Experiment gives Bi4Se3 (laitakarite type, R-3m, hexagonal axes, Z = 3) a unit cell volume of 631.1 Å³. Experiment gives Y2Mo4O15 (P21/c, 42 atoms per cell, 293 K, diffraction) a unit cell volume of 663.3 Å³. Experiments find that Li2MgTl (Fm-3m, Z = 4, diffraction) has a unit cell volume of 314.8 Å³. Experiments find that C5H7S (P-1, 52 atoms per cell, 293 K, diffraction) has a unit cell volume of 511.1 Å³. Experiments find that GdCo5 (P6/mmm, 6 atoms per cell, diffraction) has a unit cell volume of 84.99 Å³. Experiments find that Cu2CdSiTe4 (tetragonal, I-42m, Z = 2) has a unit cell volume of 441.6 Å³. Experiment gives CuC6N10H20 (P-1, 37 atoms per cell, 296 K, diffraction) a unit cell volume of 318.2 Å³. Experiment gives EuCrGeO5 (Pbam, 32 atoms per cell, diffraction) a unit cell volume of 360.6 Å³. Experiments find that CdP2H4O4 (C2/c, Z = 4, 293 K, diffraction) has a unit cell volume of 530.2 Å³. Experiments find that U2N3 (La2O3 type, P-3m1, Z = 1) has a unit cell volume of 69.07 Å³. Experiments find that Ca3Fe2Si3O12 (andradite, Ia-3d, Z = 8, synthetic end member) has a unit cell volume of 1749 Å³. Experiment gives MgB2 (P6/mmm, Z = 1, X-ray diffraction) a unit cell volume of 29.07 Å³. Experiment gives EuAsO4 (zircon, I41/amd, 24 atoms per cell) a unit cell volume of 327.3 Å³. Experiment gives GdMn2Si2 (I4/mmm, 10 atoms per cell, powder X-ray diffraction) a unit cell volume of 163.2 Å³. Experiments find that KC2O2N8H3 (P-1, 32 atoms per cell, 293 K, diffraction) has a unit cell volume of 357 Å³. Experiment gives YbBiPd (MgAgAs type, F-43m, 12 atoms per cell) a unit cell volume of 286.2 Å³.